[r2SCAN shifted to the HSE06 gap] monoclinic H8LaN4Na in Cc, monoclinic: refractive index (589 nm, 7° from c) = 1.71, refractive index at 589 nm nearly normal to the bc plane = 1.73, refractive index n along [010] at λ = 589 nm = 1.74
[r2SCAN with HSE06 band edges] orthorhombic lanthanum selenite (La2(SeO3)3) in Pnma, orthorhombic, Cl_O defect, site 4c at 0.16 0.25 0.07: (1+/0) defect level above the top of the valence band = 1.78 eV, (1+/0) defect level below the bottom of the conduction band = 3.27 eV, (0/1-) defect level above the top of the valence band = 2.61 eV, (0/1-) defect level below the bottom of the conduction band = 2.44 eV
[r2SCAN+U+rVV10] Cs3W2Cl9 in P63/mmc, at 300 K: 50% quantile of the κ_L-weighted phonon frequency distribution = 23 cm⁻¹, 90% quantile of the κ_L-weighted phonon frequency distribution = 43 cm⁻¹
[r2SCAN+rVV10] Cs2Ba2US6 in C2/m: average atomic basin volume of cesium from Bader analysis = 39.5 Å3, average atomic basin volume of barium from Bader analysis = 28.0 Å3, average atomic basin volume of uranium from Bader analysis = 17.5 Å3, average atomic basin volume of sulfur from Bader analysis = 35.6 Å3
[r2SCAN+U] Mn3Cr3W2O16 in P1: electron occupation of the 3d subshell per manganese atom = 4.8, VBM-referenced center of mass of the occupied Mn 3d partial DOS = -4.74 eV, electron occupation of the 3d subshell per chromium atom = 4.1, VBM-referenced center of mass of the occupied Cr 3d partial DOS = -2.72 eV, electron occupation of the 5d subshell per tungsten atom = 2.9, VBM-referenced center of mass of the occupied W 5d partial DOS = -6.03 eV
[r2SCAN+rVV10] tetragonal BaCoGe in P4/nmm, tetragonal: electron occupation of the 4p subshell per germanium atom = 3.6, Ge 4p-band center vs. E_F (occupied states) = -2.63 eV
[r2SCAN] triclinic CoNi7Si8 in P-1, triclinic, (0 0 1) face, no spin: surface energy = 2.0 J/m2
[r2SCAN+rVV10] C14H11IN2S in P-1: m_h at 6° to the (100) plane normal = 1.7 m₀, hole effective mass m_h* at 21° from [010] = 3.8 m₀, hole band mass in a direction inclined at 18° to [001] = 11 m₀
[r2SCAN+rVV10] monoclinic C12H15NO5 in P2_1, monoclinic: stiffness coefficient c11 = 36.0 GPa, stiffness coefficient c12 = 2.9 GPa, stiffness coefficient c13 = 8.1 GPa, stiffness coefficient c22 = 22.5 GPa, stiffness coefficient c23 = 7.3 GPa, stiffness coefficient c33 = 45.9 GPa
[r2SCAN+rVV10] melt-quenched amorphous Nb2O5-La2O3 (molar ratio 62:38) (remark: a learned potential made the glass): c_v (harmonic, 500 K) = 0.483 J/g·K, c_v (harmonic, 600 K) = 0.498 J/g·K
[HSE06] monoclinic Cl6ErNa3 in P2_1/c, monoclinic: optical dielectric constant = 2.65, RI = 1.63, Δn = 0.008, optical reflectivity at photon energies below E_g = 0.057, electronic contribution to the polarizability = 20.3 Å³ per formula unit
[PBEsol] monoclinic Cr2N4TiV in Cm, monoclinic: ρ_calc = 6.218 g/cm3, average nearest-neighbor distance = 2.013 Å, a-axis length = 18.96 Å, cell parameter along the b axis = 2.927 Å, c-axis length = 5.004 Å, angle between the a and c axes of the conventional cell = 95.36 degrees
[LDA] wurtzite indium arsenide in P6_3mc, hexagonal, +1.6% uniaxial strain along [0001]: atomic volume = 27 Å^3/atom [observed: unstrained InAs (F-43m): volume = 27.79 Å³/atom (diffraction)]
[r2SCAN] SrCoZn2Ga in P4/mmm, (001) surface, ending in CoZn2 over SrGa and, on the other side, ending in SrGa over CoZn2: surface energy averaged over both terminations = 1.16 J/m2, mean tensile surface stress averaged over in-plane directions = 2.0 N/m
[r2SCAN] tetragonal Cu3Ga4Sr2Zn in P-4m2, tetragonal: ε″ (interband, 3 eV) = 5.2, ε″ (interband, 5 eV) = 5.8
[r2SCAN] monoclinic Mn2Pd3Pt2 in C2/m, monoclinic: V_zz(Mn) = 1.38 ×10²¹ V/m², asymmetry parameter of the electric field gradient at Mn = 0.95, absolute value of the nuclear quadrupole coupling constant of manganese = 11.0 MHz, Mn NQR frequency ν_NQR (highest line) = 2.93 MHz